Calculations on Na$_2$MnF$_6$ (space group P$\bar{3}$1m, no. 162) (magnetic moments reversed on every other (10$\bar{1}$0) plane) with DFT-PBEsol yield an atomic volume of 12.5 Å³ per atom.

With vdW-DF-C09, we obtain for Ge$_8$SiC (space group Imm2, no. 44) an atomic volume of 20.8 Å³ per atom.

Calculations on Bi$_2$Cd$_2$Mn$_3$In$_4$Te$_8$ (space group Pmm2, no. 25) with r²SCAN+rVV10 yield an atomic volume of 34.7 Å³ per atom.

Calculations on Ca$_2$MgRh$_4$As$_3$ (space group P$\bar{4}$m2, no. 115) with DFT-r2SCAN yield an atomic volume of 17.8 Å³ per atom.

Calculations on Ru$_2$Ti$_2$CN (space group Pm, no. 6) with DFT-PBEsol (remark: doubtful: it relaxed to a cell whose proportions differ from the given one's by over 8%) yield an atomic volume of 11.5 Å³ per atom.

Calculations on NaScSiO$_4$ (space group Pnma, no. 62) with DFT-r2SCAN yield an atomic volume of 11.7 Å³ per atom.

With r²SCAN+rVV10, we obtain for C$_{10}$H$_{12}$CoN$_2$O$_8$P$_2$ (space group P$\bar{1}$, no. 2) an atomic volume of 10.0 Å³ per atom.

With MACE-MPA-0 (machine-learned potential), we obtain for PbHg$_5$S$_2$Te$_4$ (space group P3m1, no. 156) an atomic volume of 35.2 Å³ per atom.

In experiments on Ce2SbO2 (I4/mmm), the volume is 22.05 Å³/atom (diffraction). Calculations on Ce$_2$SbO$_2$ (space group P$\bar{3}$m1, no. 164) with DFT-r2SCAN yield an atomic volume of 21.0 Å³ per atom.

Calculations on Pt$_3$AuBi$_8$ (space group R$\bar{3}$, no. 148) with r²SCAN+rVV10 yield an atomic volume of 26.1 Å³ per atom.

With DFT-r2SCAN, we obtain for Hf$_2$Ni$_2$Ir$_4$B (space group I4/mmm, no. 139) an atomic volume of 13.8 Å³ per atom.

Measurements on TaSe2 (P63/mmc) find a volume of 21.58 Å³/atom (diffraction). Calculations on TaSe2 (space group Fmm2) with rVV10 yield an atomic volume of 23.1 Å³ per atom.

Calculations on MgIrRuCoC (space group Pmm2, no. 25) (2/2 superlattice) with MACE-MPA-0 (machine-learned potential) yield an atomic volume of 12.5 Å³ per atom.

Calculations on SmIrGe$_2$ (space group Immm, no. 71) with DFT-r2SCAN yield an atomic volume of 19.4 Å³ per atom.

With DFT-PBEsol, we obtain for Mg$_2$TeO$_5$ (space group Cmcm, no. 63) an atomic volume of 12.3 Å³ per atom.

With r²SCAN+rVV10, we obtain for LiBaYBr$_6$ (space group P$\bar{3}$1c, no. 163) an atomic volume of 33.5 Å³ per atom.

Calculations on NiPdAs (space group Pnma, no. 62) with DFT-r2SCAN yield an atomic volume of 14.1 Å³ per atom.

Calculations on BaMgIn$_3$ (space group I$\bar{4}$m2, no. 119) (under biaxial strain of -0.5% in the (001) plane) with SevenNet-0 (machine-learned potential) yield an atomic volume of 30.5 Å³ per atom.

Calculations on CaPdIn$_3$ (space group I4mm, no. 107) with DFT-r2SCAN yield an atomic volume of 24.5 Å³ per atom.

With SCAN+rVV10, we obtain for Na$_3$LiB$_4$C$_4$ (space group P$\bar{6}$m2, no. 187) an atomic volume of 9.0 Å³ per atom.

With r²SCAN-L, we obtain for Hf3TiCN3 (space group Pmm2) an atomic volume of 11.3 Å³ per atom.

Calculations on K2US3 (potassium uranium sulfide) (space group C2/m) with r²SCAN+rVV10 yield an atomic volume of 27.3 Å³ per atom.

With r²SCAN+rVV10, we obtain for WMoTe$_2$S$_2$ (space group P$\bar{6}$m2, no. 187) an atomic volume of 21.5 Å³ per atom.

Calculations on Sc$_3$GaN$_4$ (space group Cmmm, no. 65) with PET-OMAD-S (machine-learned potential) yield an atomic volume of 10.7 Å³ per atom.